r²SCAN+U predicts that triclinic MnMoF6 in P-1 has a mean atomic volume of 14.2 Å3/atom.
PET-MAD-S 1.6 (machine-learned potential) gives tetragonal Ba3Lu2O7 in I4/mmm a mean atomic volume of 16.7 Å3/atom.
r²SCAN+rVV10 gives orthorhombic Be2Te7Cl6 in Pnnm a mean atomic volume of 29.3 Å3/atom. When Be2Te7Cl6 (Pnnm) is measured, the volume is 29.29 Å³/atom (diffraction).
DFT (r2SCAN) gives tetragonal TiAgZnIn in P4mm a mean atomic volume of 17.4 Å3/atom.
r²SCAN+rVV10 gives orthorhombic ordered Mg0.5Hg0.5Te in Pmc2_1 a mean atomic volume of 34.1 Å3/atom.
DFT (PBEsol) gives monoclinic GaAl2As2Sb in Cm a mean atomic volume of 24.7 Å3/atom.
DFT (r2SCAN) gives Co18Ni14IrCu11 in R3m a mean atomic volume of 10.9 Å3/atom.
DFT (r2SCAN) predicts that rhombohedral LaIrPd2Al4 in R-3m has a mean atomic volume of 18.1 Å3/atom.
DFT (r2SCAN) predicts that hexagonal europium hydroxide has a mean atomic volume of 9.1 Å3/atom.
r²SCAN+U predicts that trigonal NdCrTeO6 in P-31c has a mean atomic volume of 13.1 Å3/atom.
PET-MAD-S 1.6 (machine-learned potential) predicts that KAlSiO4 in I-4 has a mean atomic volume of 15.3 Å3/atom. As measured, KAlSiO4 (P63) has a volume of 14.35 Å³/atom (diffraction).
vdW-DF2 gives HfRuIrAl in F-43m a mean atomic volume of 16.5 Å3/atom.
DFT (r2SCAN) gives Cs2SrGe2Se2S2 in C2/m a mean atomic volume of 31.5 Å3/atom.
r²SCAN+rVV10 predicts that C16H8F6O6S2 in P-1 has a mean atomic volume of 10.9 Å3/atom. In the lab, it shows a volume of 11.34 Å³/atom (100 K, diffraction).
DFT (PBEsol) gives Li3AgHg2Si2Se8 in P1 a mean atomic volume of 24.1 Å3/atom.
DFT (r2SCAN) predicts that ε-silver vanadium oxide in C2/m has a mean atomic volume of 12.0 Å3/atom. Measurements on it find a volume of 12.13 Å³/atom (diffraction).